With DFT (r2SCAN), we obtain for V2Te3 (P21/m) an elastic tensor component C11 of 85.3 GPa, an elastic tensor component C12 of 27.3 GPa, an elastic tensor component C13 of 29.9 GPa, an elastic tensor component C22 of 97.8 GPa, an elastic tensor component C23 of 34.9 GPa and an elastic tensor component C33 of 76.0 GPa.

Calculations on MgCoRuSn (F-43m) with DFT (r2SCAN) (remark: metallic, and in good metals electrons carry most of the heat) yield a B/G ratio of 1.63, a longitudinal wave velocity of 5.43 km/s, a shear wave velocity of 3.15 km/s, an average elastic wave velocity v_m of 3.50 km/s, a Debye temperature (Θ_D) of 422 K and a lower limit of lattice thermal conductivity of 1.1 W m⁻¹ K⁻¹.

Calculations on L10 FePt (P4/mmm) with DFT-PBEsol (remark: not the ground state) yield a crystallographic density D_x of 15.53 g/cm^3, a nearest-neighbor distance averaged over all atoms of 2.649 Å, a lattice parameter along the a axis of 2.705 Å, a c lattice constant of 3.666 Å and an average distance from the Fe site to its 12 nearest neighbors of 2.668 Å. Experimentally, it has a = 2.724, c = 3.72 Å (diffraction). Experimentally, FePt (tetraferroplatinum, P4/mmm) has a density of 15.07 g/cm³.

With DFT (r2SCAN), we obtain for AgNi4Hf (F-43m) a CIE 1976 lightness of 82, an a* (CIELAB colour) of 3, a color parameter b* of 12 and a chroma C* of 12.

Calculations on TiWS2Se2 (R3m) (in the unit cell of WSnS2Se2) with r²SCAN+rVV10 (remark: without LO-TO splitting) yield a highest-frequency Γ mode without LO–TO splitting of 386 cm⁻¹.

With r²SCAN with spin–orbit coupling, we obtain for conduction-band electrons in jeremejevite Al6B5O15F3 a thermoelectric power (TEP) at 300 K with doping of 1e+18 per cubic centimetre of -428 μV/K, a thermoelectric power (TEP) at 300 K with doping of 1e+19 per cubic centimetre of -236 μV/K and a thermoelectric power (TEP) at 300 K with doping of 1e+20 per cubic centimetre of -81 μV/K.

With hybrid DFT (HSE06), we obtain for FeRbBr3 (C2/c) a calculated direct band gap of 3.79 eV.

With r²SCAN+rVV10, we obtain for P63mc MoN(11-20) on Fddd Ag2SO4(001) a shortest interatomic distance across the interface of 2.16 Å and an interface dipole of -0.63 eV.

With hybrid DFT (HSE06), we obtain for Mg2CaP2 (P-3m1) a calculated direct band gap of 3.19 eV and a calculated electronic band gap E_g with SOC included of 2.09 eV.

With DFT (r2SCAN), we obtain for P substituting for As in Cu5SnAs (P4/mmm) (1 in 4) an energy of substitution of -0.44 eV.

With r²SCAN+rVV10, we obtain for La7HgBr12 (R-3) a molecular-field ordering temperature of 74 K, a paramagnetic Curie–Weiss temperature of -74 K and a spin wave (SW) bandwidth W_SW of 19 meV.

Calculations on La5NaSe8 (I-4) with hybrid DFT (HSE06) yield a calculated direct band gap of 2.40 eV, a calculated electronic band gap E_g with SOC included of 2.23 eV and a calculated lowest direct energy gap with spin–orbit effects of 2.23 eV.

Calculations on Sn4Au2Rh (C2/m) with DFT (r2SCAN) yield a 450 nm reflectance of 64 %, a 550 nm reflectance of 63 %, a 633 nm reflectance of 62 % and a 650 nm reflectance of 62 %.

Calculations on Sn2Cu2Ca (C2/m) with hybrid DFT (HSE06) yield a lowest Γ-point phonon frequency excluding acoustic modes (imaginary reported as negative) of 97.26 cm⁻¹.

Calculations on the (110) face of Ruddlesden–Popper Ti2Sr3O7 (outermost layer a half-occupied layer of O, subsurface Sr3Ti2O3) with DFT (r2SCAN) yield a surface energy of 1.12 J/m2.

With r²SCAN shifted to the HSE06 gap, we obtain for PtSe (P42/mmc) a refractive index perpendicular to the c axis at 589 nm of 3.72 and a refractive index along the c axis at 589 nm of 5.37.

Calculations on V_La in LaSiP3 (P21/c) (in the growth regime where the defect forms most readily) with r²SCAN with HSE06 band edges yield an E_form (E_F at midgap) of 3.27 eV.

With DFT (r2SCAN), we obtain for W3Lu2O12 (Pm) an ion-clamped dielectric constant of 2.46, a frequency of the lowest Γ-point optical mode of 32 cm⁻¹ and a highest phonon frequency at Γ with the non-analytical term correction of 1036 cm⁻¹.

With DFT (r2SCAN), we obtain for BiTlO3 (R3c) (temperature: 300) a highest principal lattice thermal conductivity (LTC) at 300 K from an r2SCAN phonon BTE calculation of 2.86 W m⁻¹ K⁻¹, a lattice contribution to the thermal conductivity at 300 K (directional average, single isotope per element, r2SCAN + BTE) of 2.80 W m⁻¹ K⁻¹, a Γ_4ph/Γ_total of heat-carrying phonons at 300 K (r2SCAN, BTE) of 9.4 %, a phonon MFP at 50% of cumulative κ_L at 300 K from the Boltzmann transport equation with r2SCAN of 21.4 nm, a lattice thermal conductivity along the a axis at 300 K from the Boltzmann transport equation with r2SCAN of 2.86 W m⁻¹ K⁻¹ and a BTE-calculated b-direction phonon thermal conductivity κ_ph at 300 K in r2SCAN of 2.86 W m⁻¹ K⁻¹.

With vdW-DF-cx, we obtain for CsYHgSe3 (Cmcm) a lattice parameter along the a axis of 4.216 Å, a b of 15.814 Å and a c lattice constant of 10.961 Å. Experimentally, it has a = 4.223, b = 15.839, c = 10.997 Å (153 K, diffraction, on the paper's own axes).

With hybrid DFT (HSE06), we obtain for VTe2 (P-3m1) a magnetic moment per atom of 0.48 Bohr magnetons per atom.

Calculations on S_O in α-Sr3P2O8 (R-3m) (6c site (0, 0, 0.33), most favorable growth conditions for this defect) with r²SCAN with HSE06 band edges yield an E_form (E_F at midgap) of 1.30 eV.

With HSE06 with spin–orbit coupling, we obtain for γ-InSe (R3m) a conductivity-to-relaxation-time ratio (undoped, a direction, 600 K) of 4e-05 ×10¹⁸ per Ω m s, a conductivity-to-relaxation-time ratio (undoped, a direction, 900 K) of 0.0028 ×10¹⁸ per Ω m s, a ratio of c-axis electrical conductivity to relaxation time at 600 K without doping of 8.4e-05 ×10¹⁸ per Ω m s and a ratio of c-axis electrical conductivity to relaxation time at 900 K without doping of 0.0056 ×10¹⁸ per Ω m s.

With hybrid DFT (HSE06), we obtain for IrNd3O7 (P21/c) (remark: 4f levels left out) a calculated direct band gap of 1.91 eV.

Calculations on Sn2Sb2Te4S (P-3m1) with r²SCAN with spin–orbit coupling (remark: The undoped crystal's own electrons and holes change the coefficient by 10 μV/K or more up to 10¹⁸ per cm³ at 300 K, up to 10¹⁹ at 600 K and up to 10²⁰ at 900 K, and the second set's often at heavier doping and lower temperature too. Those values hang on the gap, and on giving electrons and holes the same relaxation time. r2SCAN usually makes a gap too narrow. HSE06 gives these bands a gap of 0.11 eV) yield a conductivity-to-relaxation-time ratio (undoped, a direction, 600 K) of 1.2 ×10¹⁸ per Ω m s, a conductivity-to-relaxation-time ratio (undoped, a direction, 900 K) of 3.6 ×10¹⁸ per Ω m s and a ratio of c-axis electrical conductivity to relaxation time at 600 K without doping of 0.36 ×10¹⁸ per Ω m s.

With PET-MAD-S 1.6+D3(BJ) (machine-learned potential), we obtain for LuNa3Br6 (R3) (remark: without LO-TO splitting) a highest-frequency Γ mode without LO–TO splitting of 175 cm⁻¹.

With r²SCAN+U, we obtain for SnInFe2O6 (P1) (600 K) a frequency below which phonons contribute 50% of κ_L in 100 nm grains of 79 cm⁻¹ and a frequency below which phonons contribute 90% of κ_L in 100 nm grains of 214 cm⁻¹.

With r²SCAN+rVV10, we obtain for the 4H SiC(10-10)/AgGaSe2(103) interface a work of separation of 1.91 J/m2, a shortest interatomic distance across the interface of 1.98 Å and an interface dipole of -0.553 eV.

With DFT (r2SCAN), we obtain for GaPt4Nb9 (I4/mcm) a minimum Ga–Ga interatomic distance of 2.61 Å, a minimum Nb–Nb interatomic distance of 2.61 Å and a minimum Pt–Pt interatomic distance of 2.61 Å.

With r²SCAN+U, we obtain for Cr2MnCsO8 (P-1) a density-of-states mass of conduction electrons of 15 mₑ, an effective density of states in the conduction band at 300 K of 1.5e+21 per cm³, an energy distance to the next-lowest conduction band with the same spin orientation of 0.69 eV, an effective mass (holes) of 13 mₑ, a hole density-of-states effective mass of 8.8 mₑ and an effective DOS N_v (T = 300 K) of 6.5e+20 per cm³.

Calculations on ZnN6 (P21/c) with r²SCAN+rVV10 yield a per-atom electron population of the occupied Zn(3d) states of 9.9, a normalized first moment of the occupied Zn 3d projected density of states about the VBM of -5.11 eV, a per-atom electron population of the occupied N(2p) states of 3.3 and a normalized first moment of the occupied N 2p projected density of states about the VBM of -4.63 eV.

With DFT-PBEsol, we obtain for the (110) face of NbTi2CN2 (I4mm) (film 6.4 angstroms in thickness) (remark: doubtful) a density of states N(E) averaged over approximately E_F ± 0.2 eV of 0.420 states/eV per atom.